Computed values

crystal; symmetry; system; experiment; functional; remark; result
spinel Rh2CdO4; -; -; -; HSE06; -; "theoretical E_g^dir 2.75 eV; theoretical band gap with SOC 2.75 eV"
half-Heusler LiZnAs; F-43m; -; -; r²SCAN + SOC; -; "intrinsic electron or hole concentration at 600 K 1.9e+14 per cm³; intrinsic electron or hole concentration at 900 K 2e+16 per cm³"
C22H26Cl2N6Pd; P-1, no. 2; -; -; r²SCAN+rVV10; -; average volume per atom 9.6 Å^3/atom
SnRb2Sb2Se6; P-3, no. 147; -; -; r²SCAN+rVV10; -; "theoretical E_g^dir 1.29 eV; theoretical band gap with SOC 0.95 eV"
Zr6GeP2; P-62m, no. 189; -; -; SevenNet-0 (machine-learned potential); without LO-TO splitting; highest phonon wavenumber at q = 0 (without LO–TO splitting) 294 cm^-1
h-BN-type MgO; -; -1.5% (11-20) biaxial strain; unstrained MgO (Fm-3m): volume 9.35 Å³/atom (300 K, diffraction); MACE-MPA-0 (machine-learned potential); -; average volume per atom 11.1 Å^3/atom
P63/mmc C(0001) on Fm-3m HfO2(111); -; -; -; r²SCAN+rVV10; this method failed a lab check: work of separation; interfacial work of separation 0.40 J/m2
Ba2PtS3; Immm; -; -; r²SCAN+rVV10; -; "shortest Pt–S bond length 2.36 Å; shortest Ba–S bond length 3.12 Å"
bilayer with LaOBr on top of PdSe2; -; -; -; r²SCAN+rVV10 with HSE06 band edges; this method failed a lab check: barrier for holes; valence band offset ΔE_v (positive if lower in the top layer) 1.98 eV
Zn2CdS2Se; C222, no. 21; -; -; AM05; -; theoretical lowest direct bandgap 0.766 eV
PtSrSb; P-6m2, no. 187; -; -; r²SCAN+rVV10; -; "a-axis thermal pressure coefficient at room temperature 2.4 MPa/K; compressive thermal stress along b per unit temperature rise in a fixed cell at room temperature 2.4 MPa/K; compressive thermal stress along c per unit temperature rise in a fixed cell at room temperature 2.1 MPa/K"
Ca2Ni3Ga2; C2/m; -; -; r2SCAN; -; "real part of the relative permittivity at 633 nm -5.1; dielectric loss factor ε″ at 633 nm wavelength 13"
HgCdS2; C2, no. 5; biaxially strained by +2.4% in the (010) plane, cell otherwise fixed; -; HSE12; -; theoretical lowest direct bandgap 2.019 eV
PdCsCl3; Ibam, no. 72; -; -; r²SCAN+rVV10; -; "stiffness matrix element C44 1.9 GPa; stiffness matrix element C55 4.0 GPa; stiffness matrix element C66 16.7 GPa"
GaLiK2F6; Fm-3m, no. 225; -; -; r²SCANh; -; theoretical lowest direct bandgap 8.637 eV
ScRhPd2; P4/mmm; -; -; r2SCAN; -; "Sc-3d N(E_F) per eV per Sc atom 0.42; Rh-4d N(E_F) per eV per Rh atom 1.52; Pd-4d N(E_F) per eV per Pd atom 0.78"
Pd4Sr2GeSi3; P-4m2, no. 115; -; -; r2SCAN; -; "interband part of Im ε(ω) at a photon energy of 3 eV 3.7; interband part of Im ε(ω) at a photon energy of 5 eV 6.1"
rhombohedral PbCsF3; -; hole carriers; -; r²SCAN + SOC; -; "maximum S²σ/τ at room temperature 3.4 ×10¹⁰ W/(m K² s); maximum S²σ/τ at 600 K 9.6 ×10¹⁰ W/(m K² s); maximum S²σ/τ at 900 K 22 ×10¹⁰ W/(m K² s)"
HfSrF6; Fm-3m, no. 225; -; -; PBEsol; -; "modulus of rigidity (Hill average) 19.45 GPa; Young's modulus (Voigt–Reuss–Hill average) 51.82 GPa; c11 135.8 GPa; c12 9.44 GPa; c44 6.30 GPa"
CoBe5; F-43m; (111) surface, ending in 3 Be over Co; -; r2SCAN; -; work function φ 4.59 eV
PtCo2; Cmcm, no. 63; ferromagnetic alignment; -; WC; -; magnetic moment 1.28 μ_B/atom
Na3NdB2O6; P2_1/c, no. 14; -; -; r2SCAN; -; total (electronic + ionic) dielectric constant 9.7
MgAlIn2; I-4m2; -3% biaxial strain in the (001) plane; -; MACE-MPA-0 (machine-learned potential); -; lowest zone-center optical phonon frequency (negative if imaginary) 70.28 cm^-1
ThH2Po; Pmmn, no. 59; -; -; r²SCAN shifted to the HSE06 gap + SOC; -; "n_∞ 3.81; clamped-ion dielectric permittivity ε(∞) 14.5; real part of the complex refractive index at 589 nm 4.73; long-wavelength birefringence 0.468; birefringence at 589 nm 0.632; direct absorption onset at α = 1 μm⁻¹ 0.73 eV"
BaAl2O4; P6322; -1.5% uniaxial strain along [0001]; unstrained BaAl2O4 (P63): band gap 5.8 eV (approximate); B1WC; -; theoretical lowest direct bandgap 5.582 eV
TiO2; -; interstitial bromine diffusion, rutile, charge state +1; -; r2SCAN; this method missed its lab check; E_m (3D) 0.94 eV
Cu2NdSr2TlO7; Pmm2, no. 25; -; -; r2SCAN; -; "m_h* along c 0.39 m_0; hole eff. mass (a direction) 0.39 m_0"
IrP3O9; P-1; O vacancy, site 2i at 0.33 0.88 0.07, in the growth that favours it most; -; r²SCAN with HSE06 band edges; further charges may be stable; E_form (E_F at midgap) 1.05 eV
AlPtCaSr; R3m, no. 160; (11-20) surface, 10.8 Å thick film; -; HSE06; -; DOS near E_F (about ±0.2 eV) 0.646 states/eV per atom
ZnMg3Li; Cmcm, no. 63; -; -; r2SCAN; -; "shortest Li–Mg bond length 2.84 Å; shortest Mg–Zn bond length 2.84 Å"
LaAsS; Pnma; -; -; r²SCAN shifted to the HSE06 gap; -; "theoretical offset of the absorption onset above the band gap 0.48 eV; direct absorption onset at α = 10 μm⁻¹ 2.16 eV; direct optical absorption coefficient α at λ = 589 nm 6.1 per μm; theoretical maximum power conversion efficiency of a 0.5 μm thick solar cell from direct absorption 16.0 %"
In2Ba3O6; I4/mmm, no. 139; biaxially strained by +2% in the (110) plane, cell otherwise fixed; -; PBEsol; -; "strain energy 9.376 meV per atom; ⟨σ_∥⟩ (tension positive) 4.200 GPa"